DFT results

compound & space group & method & average volume per atom [Å³ per atom] & expt. \\
\hline
ScFeSe$_{3}$ & #12 & r2SCAN+rVV10 & 22 & - \\
PtNiSi$_{2}$ & #31 & DFT-r2SCAN & 14 & - \\
AuCoBa$_{4}$ & #12 & MACE-MPA-0 (machine-learned potential) & 47 & - \\
ZnCd$_{2}$Se$_{3}$ & #44 & DFT-r2SCAN & 27 & - \\
NiUSb$_{2}$ & #129 & DFT-PBEsol & 21 & - \\
Co7Pt3 & C2/m & DFT-r2SCAN & 12 & - \\
SnAu$_{3}$NaTe$_{4}$ & #215 & DFT-PBEsol & 31 & - \\
rubidium tetrafluoroferrate(III) (RbFeF$_{4}$) & #127 & r2SCAN+U & 15 & RbFeF4 (Pbcm): volume 15.30 Å³/atom (diffraction) \\
LiZnCrF6 & P-31c & r2SCAN+U & 10 & - \\
NpLi$_{2}$Cs$_{2}$Te$_{4}$ & #12 & r2SCAN+rVV10 & 35 & - \\
Cu$_{3}$Ta & #225 & PET-MAD-S 1.6 (machine-learned potential) & 13 & - \\
Fe$_{19}$Si$_{12}$O$_{48}$ & #2 & r2SCAN+U & 11 & - \\